First-principles data

crystal & symmetry & case & experimental value & theory & bulk modulus B$_{0}$ [GPa] \\
\hline
SeTeTi & P2$_{1}$/m & - & - & r²SCAN+rVV10 & 29 \\
Sr2FeCrO6 & P1 & - & - & r²SCAN+U & 144 \\
Be2Ge2AsP3 & C2 & - & - & DFT-r2SCAN & 87 \\
CuInMgPd & F$\bar{4}$3m & - & - & DFT-r2SCAN & 108 \\
Co$_{4}$Pt$_{3}$ & I4/mmm & - & - & DFT-r2SCAN & 233 \\
Ba$_{7}$BiO$_{36}$Ti$_{20}$ & P1 & - & - & r²SCAN+U & 140 \\
inverse spinel Fe$_{2}$NiO$_{4}$ & Imma & - & Fe2NiO4 (spinel, Fd-3m): bulk modulus 182 GPa & DFT-r2SCAN & 199 \\
O$_{2}$Ru & Pa$\bar{3}$ & - & bulk modulus 399 GPa (cubic Pa-3) & rVV10 & 272 \\
CoCuMn4S8 & #216 & - & - & DFT-r2SCAN & 80 \\
Ba$_{2}$Si$_{3}$Zn$_{6}$ & P$\bar{6}$2m & - & - & DFT-r2SCAN & 58 \\
BeHgSiGeAs4 & I-4 & 1 + 1 superlattice & - & MACE-MPA-0 (machine-learned potential) & 67 \\
Sc2CoGe2 & P4/mbm & - & - & DFT-r2SCAN & 102 \\
C$_{3}$Nb$_{2}$Zr$_{2}$ & R$\bar{3}$m & - & - & DFT-r2SCAN & 227 \\
Ca2YRh9 & R-3m & - & - & DFT-r2SCAN & 157 \\
FeGe$_{2}$ & P4$_{2}$/mnm & - & - & DFT-r2SCAN & 99 \\
NbAsSe5 & P21/m & - & - & r²SCAN+rVV10 & 34 \\
Tl3GaSb4 & P-43m & - & - & DFT-r2SCAN & 39 \\
CuSn2 & Fm-3m & - & - & DFT-r2SCAN & 72 \\
SrGa2O4 & P21 & - & - & DFT-r2SCAN & 73 \\
CSnTi$_{2}$ MAX phase & - & - & bulk modulus 152 GPa (211 MAX phase, hexagonal, powder, 300 K, high-pressure synchrotron XRD in DAC) & r²SCAN+rVV10 & 151 \\
Ca5Si2O8(CO3) & P21/c & - & - & DFT-r2SCAN & 84 \\
lithium aluminum selenide & I-42d, #122 & - & - & DFT-PBEsol & 40 \\
B$_{2}$Eu$_{3}$Ni$_{13}$ & P6/mmm & - & - & DFT-r2SCAN & 146 \\
CHf$_{2}$N$_{3}$Sc$_{2}$ & R$\bar{3}$m & - & - & DFT-r2SCAN & 233 \\